Calculated properties

TaCl$_5$ in C2/m; hybrid DFT (HSE06); average volume per atom 35 Å³/atom [measured: volume 26.38 Å³/atom (193 K, diffraction)]
CsYZnTe$_3$ in Cmcm; DFT (r2SCAN); average volume per atom 37 Å³/atom [measured: volume 35.46 Å³/atom (153 K, diffraction)]
Sr$_2$Pd$_5$Si$_4$ in Cmce; DFT (r2SCAN); average volume per atom 19 Å³/atom
CaLaMnNbO$_6$ in Pc; r²SCAN+U; average volume per atom 13 Å³/atom
Rb$_6$AuI$_5$ in C2/m; r²SCAN+rVV10; average volume per atom 47 Å³/atom
GdIBr in R3m; DFT (r2SCAN); average volume per atom 35 Å³/atom
Ru$_2$Pd$_3$Pt$_3$ in C222; PBEsol+SOC; average volume per atom 14 Å³/atom
ScGa2AlN4 in I-4; r²SCAN-L; average volume per atom 12 Å³/atom